Simulation summary

When tetragonal Zn2GeS4 (I-4) is calculated with r2SCAN with independent particles and HSE06's gap, the ε_∞ (IPA) is 5.63, the Abbe number V_d is 15.7, the polarization-dependent absorption edge shift is 0.12 eV, the maximum theoretical power conversion efficiency (PCE) of a solar absorber layer 500 nm thick is 3.0 % and the abs. coeff. (589 nm) is 0.00 per μm.

We ran r2SCAN+rVV10 on tetragonal HfGeTe (P4/nmm) and found that its formation energy from the elements is -0.77 eV per atom.

We ran r2SCAN+D4 on Te2O2F8 (P-1) and found that its formation energy from the elements is -1.91 eV per atom.

When rhombohedral Bi2S3 (R-3m) is calculated with r2SCAN+rVV10, the formation energy from the elements is -0.42 eV per atom. When Bi2S3 (Pnma) is measured, the formation enthalpy is -143 kJ/mol (298 K).

When cubic RhH (F-43m) is calculated with r²SCAN, the net spin moment is 0.33 μ_B/atom.

When rock-salt LiBr (Fm-3m) is calculated with r2SCAN+rVV10, the volume is 20.1 Å³/atom. In the lab, it shows a volume of 20.81 Å³/atom (diffraction).

When rhombohedral InCu4Hf (R-3m) is calculated with r²SCAN, the formation energy from the elements is -0.14 eV per atom.

We ran r2SCAN+U on rhombohedral VPtCl6 (R-3) and found that its maximum local magnetic moment is 2.28 Bohr magnetons, its μ_0M_s is 0.00 T and its energy of the lowest non-ferromagnetic order relative to the ferromagnetic state is -26 meV per magnetic atom.

We ran r²SCAN on orthorhombic PtCs2 (Pnma) and found that its ρ_calc is 6.40 g/cm3 and its cohesive energy (E_coh) is 2.47 eV per atom.

When rhombohedral AlN9 (R32) is calculated with r²SCAN, the net spin moment is 0.00 μ_B/atom.

We ran mBJ+SOC on KLiTe (P4/nmm) (at 4 GPa) (remark: doubtful) and found that its m_e* is 0.74 mₑ.

We ran r²SCAN on hexagonal PdPmAs (P6_3/mmc) (remark: 4f moments left out) and found that its net spin moment is 0.00 μ_B/atom.